Computed values

titanium (Fm-3m), external pressure of 12 GPa
functional: SevenNet-l3i5 (machine-learned potential)
atomic volume: 15.8 A^3/atom
expt.: Ti (P63/mmc) at ambient pressure: volume = 17.66 Å³/atom (diffraction)

C15 CaAl2 (Fd-3m), external pressure of 1.5 GPa
functional: PET-MAD-S 1.6 (machine-learned potential)
atomic volume: 20.8 A^3/atom
expt.: CaAl2 (Fd-3m) at ambient pressure: volume = 21.49 Å³/atom (diffraction)

Ruddlesden-Popper barium orthostannate (I4/mmm)
functional: PET-OMat-S (machine-learned potential)
atomic volume: 17.1 A^3/atom
expt.: volume = 16.17 Å³/atom (diffraction)

Li2 Mg4 Tb1 (I4/mmm)
functional: DFT (r2SCAN)
atomic volume: 23.2 A^3/atom